Computed values

CrBr3 [R-3]
functional: r2SCANh
lattice constant a: 6.381 Å
lattice constant c: 19.215 Å
measured: a = 6.302 Å (rhombohedral BiI3-type)

InGeIrO6 [P-31c]
functional: DFT (r2SCAN)
E_hull: 37 meV/atom
atomization energy per atom: 4.79 eV atom⁻¹
calculated density: 7.88 g/cm^3
DFT+SOC formation energy: -1.420 eV atom⁻¹

MnPt3Ga2 [P-3m1]
functional: WC
remark: not the ground state; doubtful: it includes the strain energy of another functional's geometry
E_f: -0.5 eV atom⁻¹

Co6MoTa [P-6m2]
functional: DFT-PBEsol
cell volume per atom: 11 A^3/atom

CrCuCaTe3 [P2_1/m]
functional: hybrid DFT (HSE06)
computed band gap: 0.5 eV

AlMgIr2 [P4/mmm]
functional: OFR2
density of states within about 0.4 eV of the Fermi energy: 0.363 states/eV per atom

tungsten digermanide [Pnma], evaluated at temperature T = 300 K
functional: DFT (r2SCAN)
cubic-to-harmonic force ratio in percent at classical thermal displacements: 12
four-phonon percentage of the total scattering rate of heat-carrying phonons: 4
percentage of κ_lat carried by phonon coherences: 1

IrRbS2 [R-3m]
functional: hybrid DFT (HSE06)
computed band gap: 2.3 eV

InScS3 [Fddd]
functional: DFT (r2SCAN)
calculated density: 3.79 g/cm^3
energy relative to competing phases: 63 meV/atom
atomization energy per atom: 4.48 eV atom⁻¹

copper gallium ditelluride [R3m]
functional: r2SCAN with spin–orbit coupling
remark: The undoped crystal's own electrons and holes change the coefficient by 10 μV/K or more up to 10²⁰ per cm³ at 300 K, up to 10²¹ at 600 K and up to 10²¹ at 900 K, and the second set's often at heavier doping and lower temperature too. Those values, of which some even have their sign reversed, hang on the overlap, and on giving electrons and holes the same relaxation time. r2SCAN can close a real gap. HSE06 gives these bands no gap
S_undoped(300 K): -14 μV K⁻¹
S_undoped(600 K): -38 μV K⁻¹
S_undoped(900 K): -52 μV K⁻¹

AlAsSb (Sb fraction 0.9375)/GaAsSb (Sb fraction 0.6875) heterostructure grown on InAs(001)
functional: HSE06 with spin–orbit coupling
barrier height for electrons going from AlAs0.0625Sb0.9375 to GaAs0.3125Sb0.6875: -0.717 eV
barrier height for holes going from AlAs0.0625Sb0.9375 to GaAs0.3125Sb0.6875: -0.395 eV
computed band gap of AlAs0.0625Sb0.9375: 1.465 eV
computed band gap of GaAs0.3125Sb0.6875: 0.353 eV

ordered Rb0.6Li0.4F [I4/mmm]
functional: DFT (r2SCAN)
electron density-of-states effective mass: 0.58 m_e
300 K effective density of conduction-band states NC: 1.1e+19 cm⁻³
energy separation to the next conduction band: 1.23 eV
hole effective mass mp*: 3.2 m_e
mh* (DOS): 10 m_e
300 K effective density of valence-band states NV: 8.5e+20 cm⁻³

ZrBrCl, Se_Cl in a sheet, 25% Se substitution
functional: TM
remark: doubtful
work function: 4.7 eV

C8H8N2O4 [P-1]
functional: r2SCAN with spin–orbit coupling
valence-band spin splitting: 0.00 meV
k-linear spin-splitting coefficient of the valence band: 0.00 eV Å
spin-orbit-induced spin splitting in the conduction band: 0.00 meV
coefficient α of the linear-in-k spin splitting in the conduction band: 0.00 eV Å

Ba23PbMo8O48 [P-1]
functional: HSEsol
magnetization M: 0.0 μB/atom

Ia-3 AgSbF6 (110)/P-4m2 Ga2AsP (112) [zincblende (110)] heterointerface
functional: r2SCAN+rVV10 with HSE06 band edges
barrier height for holes going from AgSbF6 to Ga2AsP: -2.46 eV
barrier height for electrons going from Ga2AsP to AgSbF6: -0.88 eV

Zn4Au5Pd [Cmmm], keeping the PdAu5Cu4 lattice
functional: PET-OMat-S (machine-learned potential)
isotropic shear modulus μ (Hill approximation): 28.49 GPa
Hill-averaged Young's modulus: 80.92 GPa
VRH Poisson's ratio: 0.420
polycrystalline longitudinal sound velocity: 3.746 km s⁻¹
S-wave velocity of the polycrystalline material: 1.389 km s⁻¹
θD from the mean sound velocity: 189.5 K

alpha-stannous sulfide, Sn_S, at the chemical potential limit most favorable to the defect
functional: r2SCAN+rVV10 with HSE06 band edges
remark: further charges may be stable
ΔEf(q = -2) with the Fermi energy at the VBM: 2.98 eV

Al3CoPt2 [P4/mmm], uniaxially strained by +1.5% along [110], zero transverse strain
functional: DFT (LDA)
density of states within about 0.2 eV of the Fermi energy: 0.582 states/eV per atom

Nd2LaK3Te6 [C2/m]
functional: hybrid DFT (HSE06)
remark: 4f levels left out
computed band gap: 2.0 eV

Rb2Ti(PO4)2 [P-3]
functional: DFT (r2SCAN)
Rb-site Vzz: -1.49 ×10²¹ V/m²
asymmetry parameter of the electric field gradient at Rb: 0.00
Rb quadrupolar coupling constant CQ (absolute value): 4.79 MHz
highest NQR transition frequency for Rb: 2.40 MHz
Ti-site Vzz: 1.07 ×10²¹ V/m²
asymmetry parameter of the electric field gradient at Ti: 0.00

Os2ThSi(010) [Cmcm]
functional: RPBE
ΔE_ads of undissociated N2 at the RPBE level: -0.91 eV

Sc6BiTe5 [C2/m]
functional: r2SCAN+rVV10
bismuth 6s density of states at the Fermi energy per eV per bismuth atom: 0.006
bismuth 6p density of states at the Fermi energy per eV per bismuth atom: 0.10
scandium 3d density of states at the Fermi energy per eV per scandium atom: 1.16
tellurium 5s density of states at the Fermi energy per eV per tellurium atom: 0.006
tellurium 5p density of states at the Fermi energy per eV per tellurium atom: 0.062

Heusler SnMnCo2
functional: DFT (r2SCAN)
absorptive part of the interband relative permittivity at 3 eV: 23
absorptive part of the interband relative permittivity at 5 eV: 7.6

Y6RhO12 [R-3], at 300 K
functional: DFT (r2SCAN)
frequency at which the normalised accumulated lattice thermal conductivity for 100 nm crystallites reaches 50%: 75 1/cm
frequency at which the normalised accumulated lattice thermal conductivity for 100 nm crystallites reaches 90%: 220 1/cm

YPd2Ge2 [I4/mmm], dilute B solute on Ge's site
functional: DFT (r2SCAN)
solution energy referenced to the solute chemical potential at saturation: 1.14 eV
volume change ΔV: -12.0 Å³ per solute atom

CaAgK2Cl5 [Cmc2_1]
functional: r2SCAN+rVV10
E_f: -2.1 eV atom⁻¹

calcium tetrafluoroberyllate [I4_1/amd]
functional: DFT (r2SCAN)
electron density-of-states effective mass: 0.60 m_e
300 K effective density of conduction-band states NC: 1.2e+19 cm⁻³
energy separation to the next conduction band: 1.02 eV
hole effective mass mp*: 6.5 m_e
mh* (DOS): 8.3 m_e
300 K effective density of valence-band states NV: 6e+20 cm⁻³

Al2Nb3 [P4/mbm]
functional: DFT (r2SCAN)
unscreened free-carrier plasma energy ħω_p: 3.59 eV
smallest principal Drude plasma energy ħω_p: 2.80 eV
ħω of the lowest plasmon: 18.79 eV
total solar absorptance of an opaque surface: 45 %
visible light transmission (VLT) through a 10 nm film: 22 %
hyperbolic spectral bandwidth Δ(ħω): 0.00 eV

AgGe13Si17P [Pm]
functional: DFT (r2SCAN)
calculated density: 3.82 g/cm^3

L10 iron platinum [P4/mmm]
functional: AM05
E_f: -0.2 eV atom⁻¹
measured: formation enthalpy -45.9 kJ/mol, or -0.238 eV per atom

Ag2BaO2 [I4_1/amd]
functional: DFT (r2SCAN)
E_f: -1.3 eV atom⁻¹